Simulation summary

## Cr1 O12 Ti6 [#2]
r2SCAN+U results
K/μ: 2.41
compressional wave velocity: 8.38 km s⁻¹
vt: 4.33 km s⁻¹
average speed of sound: 4.85 km s⁻¹
Debye temperature: 668 K
lower limit of lattice thermal conductivity: 2.0 W/(m K)

## Zr6RhZn5 [Immm]
DFT (r2SCAN) results
average volume per atom: 18 Å3/atom

## Ba1 Pt1 Zn1 [#194]
hybrid DFT (HSE06) results
D(E) averaged from about 0.4 eV below to about 0.4 eV above EF: 0.353 states/eV per atom

## F3 Rh1 [#167]
DFT (r2SCAN) results
electron effective mass: 3.30 m_e

## Mg6AuIn2 [P-62m]
DFT (r2SCAN) results
compression modulus: 51 GPa

## Ag4Hg3Sn2Se9 [P1]
r2SCAN+rVV10 results
average volume per atom: 27 Å3/atom

## MgRu2Sn [P4/mmm]
DFT (r2SCAN) results
small-sphere absorption in water over the 400–700 nm range: 17 μm²/μm³
small-sphere absorption in water over the 700–1350 nm range: 11 μm²/μm³

## CaY2ZrO6 [R3], Y on Zr's site, in the growth that favours it most
r2SCAN with HSE06 band edges results
remark: further charges may be stable
formation energy with the Fermi level at midgap: -0.28 eV

## westerveldite (FeAs)
DFT (r2SCAN) results
modulus of elasticity in shear: 87 GPa
Young's modulus of elasticity: 200 GPa

## Au2 F8 Zn1 [#12]
r2SCAN+rVV10 results
minimum gold–fluorine bond distance d_min: 1.91 Å
minimum zinc–fluorine bond distance d_min: 1.96 Å

## B4 Ge1 N1 Ti4(10-15) surface [#187]
DFT (r2SCAN) results
γ_surf: 2.5 J m-2

## Ag1 F8 Mn3 [#2]
r2SCAN+U results
average volume per atom: 12 Å3/atom

## La5YN6 [C2/m]
DFT (r2SCAN) results
me* (DOS): 0.61 m_e
effective density of states in the conduction band at 300 K: 1.2e+19 per cm³
energy difference between the first and second conduction bands: 0.98 eV
effective hole mass: 0.70 m_e
mdh*: 1.5 m_e
Nv at 300 K: 4.6e+19 per cm³

## La3CuGeS7 [P63], at 300 K
DFT (r2SCAN) results
phonon frequency at 50% of cumulative κ_lat (grain size 100 nm): 44 cm^-1
phonon frequency at 90% of cumulative κ_lat (grain size 100 nm): 103 cm^-1

## Pt4Cu5Ge [P-1]
DFT (r2SCAN) results
average QTAIM atomic volume of Pt: 17.3 Å3
average QTAIM atomic volume of Cu: 10.5 Å3
average QTAIM atomic volume of Ge: 11.8 Å3

## B1 NaI
AM05 results
enthalpy of formation: -1.2 eV/atom
observed: formation enthalpy = -287.8 kJ/mol (298 K)

## La9In5S21 [R3]
DFT (r2SCAN) results
enthalpy of formation: -1.9 eV/atom

## FeAsP [Pmn21]
hybrid DFT (HSE06) results
optical dielectric constant: 15.9
real part of the refractive index: 3.99
birefringence δ: 0.092
electronic zero-frequency reflectivity R(0): 0.359
electronic polarizability αe: 8.21 Å³ per formula unit

## Al1 Ga1 O2 [#166], +1.2% [1-100] uniaxial strain
hybrid DFT (HSE06) results
remark: doubtful
computed band gap: 0.7 eV

## SrGa2O4 [P21/c], holes
HSE06 with spin–orbit coupling results
remark: The holes are so heavy that they may hop rather than move in bands, which the calculation assumes
Seebeck coefficient S at T = 600 K and doping concentration 1e+18 cm⁻³: 744 μV/K
Seebeck coefficient S at T = 600 K and doping concentration 1e+19 cm⁻³: 545 μV/K
Seebeck coefficient S at T = 600 K and doping concentration 1e+20 cm⁻³: 346 μV/K
Seebeck coefficient S at T = 600 K and doping concentration 1e+21 cm⁻³: 132 μV/K

## Cu1 Pt2 Sr4 [#166]
DFT (r2SCAN) results
Drude plasma frequency: 2.98 eV
root mean square (RMS) electron velocity on the Fermi surface: 3.92 ×10⁵ m/s
ρ0λ product: 23.3 ×10⁻¹⁶ Ω m²
ωp,min: 2.98 eV
largest principal plasma frequency: 3.00 eV
resistivity–mean free path product along the best axis: 22.0 ×10⁻¹⁶ Ω m²

## Ge1 H2 K3 N1 O3 [#2]
DFT (r2SCAN) results
optical dielectric constant: 2.64
ε_ion: 4.07
real part of the refractive index: 1.62
birefringence δ: 0.010
electronic zero-frequency reflectivity R(0): 0.056
electronic polarizability αe: 12.4 Å³ per formula unit

## Ca2 Ce1 O4 [#55]
DFT (r2SCAN) results
convex hull distance ΔE_hull: 39 meV/atom
atomisation energy per atom: 6.18 eV/atom
ρ_calc: 4.66 g/cm³

## Co5Al [P4/mmm]
DFT-PBEsol results
average volume per atom: 11 Å3/atom

## AgCuO2 [C2/m]
DFT (r2SCAN) results
small-sphere absorption in water over the 400–700 nm range: 18 μm²/μm³
small-sphere absorption in water over the 700–1350 nm range: 5.9 μm²/μm³

## La3 Mo1 O7 [#19], at a temperature of 300 K
r2SCAN+U results
50% thermal conductivity accumulation frequency: 41 cm^-1
90% thermal conductivity accumulation frequency: 194 cm^-1

## Lu1 Sn2 [#63]
DFT (r2SCAN) results
net magnetization: 0.0 Bohr magnetons per atom

## O6 Ta1 V2 [#1]
r2SCAN+U results
compression modulus: 157 GPa

## Ce1 Fe2 H6 [#191]
DFT (r2SCAN) results
iron electric field gradient (Vzz): 0.45 ×10²¹ V/m²
quadrupole asymmetry parameter for iron: 0.00
hydrogen electric field gradient (Vzz): -0.39 ×10²¹ V/m²
quadrupole asymmetry parameter for hydrogen: 0.34
unsigned quadrupole coupling constant (QCC) of H: 0.027 MHz
highest zero-field quadrupole resonance frequency of the H nuclei: 0.022 MHz

## O3 Sn1 Sr1(10-10) surface [#194]
HSE06, as a correction to r2SCAN results
surface HSE06 electron affinity: 3.52 eV
surface HSE06 ionization potential: 6.42 eV
observed: O3 Sn1 Sr1 (Pnma): surface ionisation energy = 7.923 eV (film, 11 nm, in situ UPS)

## Au5 Pd4 Zn2 [#10]
DFT (r2SCAN) results
interband ε2 at 3 eV: 10
interband ε2 at 5 eV: 5.3

## Al1 Ga1 P2 [#160], point defect P(Ga)
hybrid DFT (HSE06) results
charge-state transition level (2+/+) referenced to the VBM: 1.24 eV
charge-state transition level (2+/+) under the CBM: 1.02 eV
charge-state transition level (+/0) referenced to the VBM: 1.28 eV
donor ionization energy (+/0): 0.98 eV
acceptor ionization energy (0/−): 2.21 eV
charge-state transition level (0/−) under the CBM: 0.05 eV